Simulation summary

Formula  Symmetry  Case  Theory  Remark  Result  measured
Cr<sub>2</sub>VTe<sub>4</sub>  Cm, No. 8  -  DFT-r2SCAN  -  chromium 3d occupation number per atom 4.9; occupied Cr 3d band center relative to the Fermi level -2.27 eV; vanadium 3d occupation number per atom 3.8; occupied V 3d band center relative to the Fermi level -1.36 eV; tellurium 5s occupation number per atom 1.8; occupied Te 5s band center relative to the Fermi level -11.46 eV  -
Pa2NiSi3  Pmm2  -  DFT-r2SCAN  -  real part of the relative permittivity at 633 nm 2.7; ε<sub>2</sub> at 633 nm 22  -
PbS  Pm-3m  electrons  r2SCAN with spin–orbit coupling  The undoped crystal's own electrons and holes change the coefficient by 10 μV/K or more up to 10²¹ per cm³ at 300 K, up to 10²¹ at 600 K and up to 10²¹ at 900 K, and the second set's often at heavier doping and lower temperature too. Those values, of which some even have their sign reversed, hang on the overlap, and on giving electrons and holes the same relaxation time. r2SCAN can close a real gap. HSE06 gives these bands no gap  Seebeck coefficient S at T = 600 K and doping concentration 1e+18 cm⁻³ 70 uV/K; Seebeck coefficient S at T = 600 K and doping concentration 1e+19 cm⁻³ 70 uV/K; Seebeck coefficient S at T = 600 K and doping concentration 1e+20 cm⁻³ 68 uV/K; Seebeck coefficient S at T = 600 K and doping concentration 1e+21 cm⁻³ 24 uV/K  -
Ni<sub>2</sub>RhS<sub>4</sub>  Imma, No. 74  (101) facet, terminated by half a layer of Ni, with Ni and 3 S beneath  DFT-r2SCAN  -  surface energy 0.87 J/m2  -
Pd2CuSi4  R-3m  -  DFT-r2SCAN  -  11 component of the elastic stiffness tensor in Voigt notation 171 GPa; 12 component of the elastic stiffness tensor in Voigt notation 128 GPa; 13 component of the elastic stiffness tensor in Voigt notation 115 GPa; 33 component of the elastic stiffness tensor in Voigt notation 226 GPa; 44 component of the elastic stiffness tensor in Voigt notation 59.2 GPa; 14 component of the elastic stiffness tensor in Voigt notation 8.6 GPa  -
CaCr2B6  Immm  -  DFT-r2SCAN  -  bulk modulus B 186 GPa  -
HfPdCu  P4/nmm, No. 129  -  DFT-r2SCAN  -  principal EFG component V<sub>zz</sub> at the Hf site 5.36 ×10²¹ V/m²; Hf quadrupolar asymmetry parameter η<sub>Q</sub> 0.00; modulus of the hafnium nuclear quadrupole coupling e²Qq/h 437 MHz; frequency of the uppermost Hf NQR line 93.6 MHz; principal EFG component V<sub>zz</sub> at the Pd site -9.91 ×10²¹ V/m²; Pd quadrupolar asymmetry parameter η<sub>Q</sub> 0.00  -
LaYCu<sub>2</sub>O<sub>4</sub>  P-6m2, No. 187  2 + 2 superlattice  DFT-PBEsol  -  Hill-averaged shear modulus G<sub>H</sub> 28.16 GPa; E<sub>VRH</sub> 78.24 GPa; Poisson's ratio (Voigt–Reuss–Hill average) 0.389  -
Nb<sub>2</sub>WRuC<sub>4</sub>  P3m1, No. 156  -  DFT-r2SCAN  -  formation energy from the elements -0.05 eV per atom  -
K2Li2SnTe4  Fmm2  -  r2SCAN+D3(BJ)-ATM  -  average ε<sub>∞</sub> 5.713; n<sub>∞</sub> (orientational average) 2.390  -
TaNiSi  F-43m  -  DFT-PBEsol  -  lowest ω<sub>opt</sub>(Γ) (< 0 if imaginary) 239.0 1/cm; mean free path l<sub>e</sub> of conduction electrons at 300 K 1.721 nm  -
Cs<sub>3</sub>MoF<sub>8</sub>  I-42m, No. 121  -  r2SCAN+U  -  energy above the ground-state hull 10 meV per atom; density 4.68 g/cm^3  -
Sr<sub>2</sub>SeAt<sub>2</sub>  P-3m1, No. 164  -  r2SCAN+rVV10  -  mean atoms-in-molecules (AIM) basin volume for Sr 20.3 Å³; mean atoms-in-molecules (AIM) basin volume for Se 43.7 Å³; mean atoms-in-molecules (AIM) basin volume for At 57.6 Å³  -
Cd4Al6O12S  I-43m  -  DFT-r2SCAN  -  11 component of the elastic stiffness tensor in Voigt notation 145 GPa; 12 component of the elastic stiffness tensor in Voigt notation 90.8 GPa; 44 component of the elastic stiffness tensor in Voigt notation 40.9 GPa  -
NaFe3Cl12  R3c  -  r2SCAN+U+rVV10  -  iron 3d occupation number per atom 5.8; occupied Fe 3d band center relative to the Fermi level -5.23 eV; chlorine 3p occupation number per atom 5.4; occupied Cl 3p band center relative to the Fermi level -1.55 eV  -
Ba2SrTl2AsP3  Cm  -  DFT-r2SCAN  -  formation energy from the elements -0.81 eV per atom  -
Ca2AuZn4Ge3  P-4m2  -  DFT-r2SCAN  -  mean Bader effective charge Q<sub>B</sub> of Ca 1.42 e; mean Bader effective charge Q<sub>B</sub> of Au -0.96 e; mean Bader effective charge Q<sub>B</sub> of Zn 0.11 e; mean Bader effective charge Q<sub>B</sub> of Ge -0.78 e  -
NbRu2Al  Pm-3m  -  DFT-HSE06  -  theoretical E<sub>gap</sub> 0.00 eV  -
Nb2FePtSn2  I-42d  +3% biaxial strain in the (100) plane  DFT-HSE06  -  volume per atom 19.3 Å³ per atom  -
FeSnNi6  P4/mmm  -  SOGGA  doubtful: it includes the strain energy of another functional's geometry  formation energy from the elements -0.15 eV per atom  -
GeSi<sub>7</sub>C<sub>7</sub>Sn  Pmm2, No. 25  neutral F interstitial (F<sub>i</sub>), 32-atom cell  BLYP  -  N(E) within ~0.4 eV of E<sub>F</sub> 0.053 states/eV per atom  -
C<sub>7</sub>H<sub>13</sub>InO<sub>2</sub>  P-1, No. 2  -  r2SCAN+rVV10  -  principal EFG component V<sub>zz</sub> at the In site -45.9 ×10²¹ V/m²; In quadrupolar asymmetry parameter η<sub>Q</sub> 0.33; modulus of the indium nuclear quadrupole coupling e²Qq/h 856 MHz; frequency of the uppermost In NQR line 141 MHz  -
Hf3TiN2  Amm2  -  OFR2  -  theoretical E<sub>gap</sub> 0.00 eV  -
C<sub>12</sub>H<sub>4</sub>I<sub>4</sub>O<sub>2</sub>S<sub>4</sub>  P-1, No. 2  -  r2SCAN+rVV10  -  volume per atom 16.6 Å³ per atom  volume 17.76 Å³/atom (300 K, diffraction)
two-layer BiOCl  -  -  r2SCAN+rVV10  -  work of separation W<sub>sep</sub> 0.403 J/m2; tangential stiffness 35.4 GPa/nm; interlayer gap d<sub>gap</sub> (nucleus to nucleus) 2.227 angstrom  -
Fe<sub>7</sub>Al<sub>2</sub>  P-3m1, No. 164  -  DFT-r2SCAN  -  σ<sub>abs</sub>/V for a small spherical nanoparticle in water at λ = 400–700 nm 17 μm²/μm³; σ<sub>abs</sub>/V for a small spherical nanoparticle in water at λ = 700–1350 nm 5.8 μm²/μm³  -
Pnma distrontium germanide (100)/Pnma yttrium orthoferrite (110) heterostructure  -  -  r2SCAN+rVV10 with HSE06 band edges  -  valence-band offset (Sr<sub>2</sub>Ge minus YFeO<sub>3</sub>) 2.46 eV; conduction-band offset (Sr<sub>2</sub>Ge minus YFeO<sub>3</sub>) -0.38 eV  -
BaSeBr  Immm, No. 71  -  DFT-PBEsol  -  electron effective mass 0.55 m_e  -
Y2IrPd  Fm-3m  -  DFT-r2SCAN  -  σ<sub>abs</sub>/V for a small spherical nanoparticle in water at λ = 400–700 nm 25 μm²/μm³; σ<sub>abs</sub>/V for a small spherical nanoparticle in water at λ = 700–1350 nm 5.9 μm²/μm³  -
La4N2Te2S  C2/m  -  r2SCAN+rVV10  -  average vibrational frequency of the lanthanum atoms 120 1/cm; average vibrational frequency of the nitrogen atoms 405 1/cm; average vibrational frequency of the tellurium atoms 89 1/cm; average vibrational frequency of the sulfur atoms 216 1/cm  -
Hf<sub>2</sub>ZrCo<sub>2</sub>  P4/mbm, No. 127  -  DFT-r2SCAN  -  DOS at the Fermi level 1.09 per eV per atom  -
Pd (palladium)  -  -1.5% biaxial strain in the (111) plane  PET-MAD-S 1.6 (machine-learned potential)  -  volume per atom 14.7 Å³ per atom  unstrained Pd (Fm-3m): volume 14.71 Å³/atom (diffraction)